Computed values

- double perovskite IrMgCa₂O₆: r2SCAN Pugh's ratio B/G 1.88, longitudinal sound velocity 6.66 km/s, transverse sound velocity 3.71 km/s, vm 4.13 km/s, Debye temperature 546 K, κL,min 1.5 W/m·K
- LaRh2Si2 (P4/nmm): r2SCAN (remark: metallic, and in good metals electrons carry most of the heat) Pugh's ratio B/G 2.65, longitudinal sound velocity 5.47 km/s, transverse sound velocity 2.74 km/s, vm 3.07 km/s, Debye temperature 352 K, κL,min 0.90 W/m·K; vs experiment: LaRh2Si2 (I4/mmm): Debye temperature = 330 K
- FeCoRhIr (Pmmm): r2SCAN (remark: metallic, and in good metals electrons carry most of the heat) Pugh's ratio B/G 2.34, longitudinal sound velocity 5.29 km/s, transverse sound velocity 2.76 km/s, vm 3.09 km/s, Debye temperature 391 K, κL,min 1.1 W/m·K
- GaPt₄Ni₄ (I4/mmm): r2SCAN (remark: metallic, and in good metals electrons carry most of the heat) Pugh's ratio B/G 2.51, longitudinal sound velocity 4.77 km/s, transverse sound velocity 2.43 km/s, vm 2.73 km/s, Debye temperature 345 K, κL,min 0.97 W/m·K
- Ti₂RhSe₆ (C2/m): r²SCAN+rVV10 (remark: metallic, and in good metals electrons carry most of the heat) Pugh's ratio B/G 1.99, longitudinal sound velocity 3.31 km/s, transverse sound velocity 1.81 km/s, vm 2.02 km/s, Debye temperature 216 K, κL,min 0.50 W/m·K
- MnTaGe (P6̄2m): r2SCAN (remark: metallic, and in good metals electrons carry most of the heat) Pugh's ratio B/G 1.71, longitudinal sound velocity 5.00 km/s, transverse sound velocity 2.87 km/s, vm 3.18 km/s, Debye temperature 385 K, κL,min 0.98 W/m·K
- Fe₄TiMg (F4̄3m): r2SCAN (remark: metallic, and in good metals electrons carry most of the heat) Pugh's ratio B/G 1.82, longitudinal sound velocity 5.53 km/s, transverse sound velocity 3.11 km/s, vm 3.46 km/s, Debye temperature 432 K, κL,min 1.2 W/m·K
- Re₂Ho (P6₃/mmc): r2SCAN (remark: metallic, and in good metals electrons carry most of the heat) Pugh's ratio B/G 3.89, longitudinal sound velocity 4.26 km/s, transverse sound velocity 1.87 km/s, vm 2.11 km/s, Debye temperature 238 K, κL,min 0.64 W/m·K
- ZnBa₃Sb₂O₉ (P3̄m1): r2SCAN Pugh's ratio B/G 1.81, longitudinal sound velocity 5.89 km/s, transverse sound velocity 3.32 km/s, vm 3.70 km/s, Debye temperature 460 K, κL,min 1.2 W/m·K
- CoCrP₂ (Pmn2₁): r2SCAN (remark: metallic, and in good metals electrons carry most of the heat) Pugh's ratio B/G 1.45, longitudinal sound velocity 7.10 km/s, transverse sound velocity 4.26 km/s, vm 4.71 km/s, Debye temperature 606 K, κL,min 1.6 W/m·K
- Cu₂CaSiS₄ (I4̄2m): r2SCAN Pugh's ratio B/G 3.89, longitudinal sound velocity 5.11 km/s, transverse sound velocity 2.24 km/s, vm 2.52 km/s, Debye temperature 279 K, κL,min 0.73 W/m·K
- FeMnSe₂ (P4̄m2): r²SCAN+rVV10 Pugh's ratio B/G 1.45, longitudinal sound velocity 3.03 km/s, transverse sound velocity 1.82 km/s, vm 2.01 km/s, Debye temperature 214 K, κL,min 0.47 W/m·K
- MnY₂S₄ (Cmc2₁): r2SCAN Pugh's ratio B/G 2.13, longitudinal sound velocity 5.57 km/s, transverse sound velocity 2.99 km/s, vm 3.34 km/s, Debye temperature 357 K, κL,min 0.83 W/m·K
- CuAgSe₂ (C2/m): r2SCAN (remark: metallic, and in good metals electrons carry most of the heat) Pugh's ratio B/G 3.59, longitudinal sound velocity 2.87 km/s, transverse sound velocity 1.29 km/s, vm 1.46 km/s, Debye temperature 158 K, κL,min 0.40 W/m·K
- NbSeS (R3m): r²SCAN+rVV10 Pugh's ratio B/G 1.59, longitudinal sound velocity 4.07 km/s, transverse sound velocity 2.38 km/s, vm 2.64 km/s, Debye temperature 285 K, κL,min 0.65 W/m·K; vs experiment: NbSeS (alloy, P63/mmc): Debye temperature = 236 K (calorimetric, T^3 term of the normal-state low-temperature heat capacity)
- ZnTmCsTe₃ (Cmcm): r²SCAN+rVV10 Pugh's ratio B/G 1.52, longitudinal sound velocity 2.74 km/s, transverse sound velocity 1.62 km/s, vm 1.80 km/s, Debye temperature 164 K, κL,min 0.31 W/m·K
- AuAgBaS₂ (Cmme): r2SCAN Pugh's ratio B/G 3.02, longitudinal sound velocity 3.37 km/s, transverse sound velocity 1.61 km/s, vm 1.82 km/s, Debye temperature 189 K, κL,min 0.45 W/m·K
- CuY₂Te (Cmcm): r²SCAN+rVV10 (remark: metallic, and in good metals electrons carry most of the heat) Pugh's ratio B/G 2.01, longitudinal sound velocity 4.33 km/s, transverse sound velocity 2.37 km/s, vm 2.64 km/s, Debye temperature 268 K, κL,min 0.59 W/m·K
- GaSc₂Si (P2₁/m): r2SCAN (remark: metallic, and in good metals electrons carry most of the heat) Pugh's ratio B/G 1.40, longitudinal sound velocity 6.71 km/s, transverse sound velocity 4.06 km/s, vm 4.48 km/s, Debye temperature 500 K, κL,min 1.2 W/m·K
- AuCu₂Sc₃ (P4/mmm): r2SCAN (remark: metallic, and in good metals electrons carry most of the heat) Pugh's ratio B/G 2.31, longitudinal sound velocity 4.75 km/s, transverse sound velocity 2.49 km/s, vm 2.78 km/s, Debye temperature 317 K, κL,min 0.79 W/m·K
- Ti₂Y₂KO₅S₂ (P4/mmm): r2SCAN Pugh's ratio B/G 2.62, longitudinal sound velocity 5.69 km/s, transverse sound velocity 2.86 km/s, vm 3.21 km/s, Debye temperature 371 K, κL,min 0.96 W/m·K
- ordered Sc₂Ga₂.₅Al₀.₅ (P4/m): r2SCAN (remark: metallic, and in good metals electrons carry most of the heat) Pugh's ratio B/G 1.50, longitudinal sound velocity 5.83 km/s, transverse sound velocity 3.47 km/s, vm 3.84 km/s, Debye temperature 432 K, κL,min 1.0 W/m·K
- InMgCa₂ (P4/mmm): r2SCAN (remark: metallic, and in good metals electrons carry most of the heat) Pugh's ratio B/G 1.37, longitudinal sound velocity 4.54 km/s, transverse sound velocity 2.76 km/s, vm 3.05 km/s, Debye temperature 295 K, κL,min 0.59 W/m·K
- V2Fe3Ni4 (C2/m): r2SCAN (remark: metallic, and in good metals electrons carry most of the heat) Pugh's ratio B/G 2.23, longitudinal sound velocity 5.99 km/s, transverse sound velocity 3.17 km/s, vm 3.55 km/s, Debye temperature 468 K, κL,min 1.3 W/m·K